Calculated properties

Task: estimate the HSE06 hybrid DFT result for NaZn2GaCl6 (C2/c, monoclinic).
Answer: calculated VBM–CBM gap 4.3 eV

Task: estimate the HSE06 hybrid DFT result for Ba2Cu3O4Br2 (I4/mmm, tetragonal).
Answer: calculated VBM–CBM gap 2.0 eV

Task: estimate the HSE06 hybrid DFT result for Ag2AlF5 (Immm, orthorhombic).
Answer: calculated VBM–CBM gap 3.5 eV

Task: estimate the r2SCAN+U result for ZnV2O4 (Cm, monoclinic).
Answer: calculated VBM–CBM gap 1.3 eV

Q: What does HSE06 hybrid DFT give for C4H4N6 (Fdd2)?
A: The calculated VBM–CBM gap is 5.6 eV.

Task: estimate the DFT-LDA result for the (100) surface of marcasite-type NiSe2 (12.1 Å thick).
Answer: calculated VBM–CBM gap 0.0 eV

Task: estimate the r2SCAN meta-GGA result for β-Li3TaO4.
Answer: calculated VBM–CBM gap 5.2 eV
When it is measured, the smallest direct gap is 4.85 eV (diffuse reflectance).

Task: estimate the r2SCAN meta-GGA result for Hf2SiN4 (Fd-3m).
Answer: calculated VBM–CBM gap 0.0 eV